Calculated properties

MgCu3Zn3 in P63/m by r2SCAN -> energy above hull 66 meV/atom, cohesive energy 2.63 eV/atom, states at Fermi level 0.27 per eV per atom, unenhanced Sommerfeld coefficient 4.41 mJ/(mol K²), density 7.33 g/cm³
platinum ditelluride (PtTe2) in P63mc by r2SCAN+rVV10 -> energy above hull 13 meV/atom, cohesive energy 4.12 eV/atom, states at Fermi level 0.31 per eV per atom, unenhanced Sommerfeld coefficient 2.19 mJ/(mol K²), density 9.45 g/cm³, formation energy with spin-orbit coupling -0.389 eV/atom [expt.: PtTe2 (P-3m1): formation enthalpy = -81 kJ/mol (powder, 298.15 K, calorimetry); PtTe2 (moncheite, P-3m1): density = 10.16 g/cm³]
YSc2 in C2/m by r2SCAN -> energy above hull 38 meV/atom, cohesive energy 4.02 eV/atom, states at Fermi level 0.77 per eV per atom, unenhanced Sommerfeld coefficient 5.43 mJ/(mol K²), density 3.57 g/cm³
CsRhPuS3 in P21/m by r2SCAN+rVV10 -> energy above hull 103 meV/atom, cohesive energy 4.65 eV/atom, states at Fermi level 0.60 per eV per atom, unenhanced Sommerfeld coefficient 8.46 mJ/(mol K²), density 5.77 g/cm³, formation energy with spin-orbit coupling -1.401 eV/atom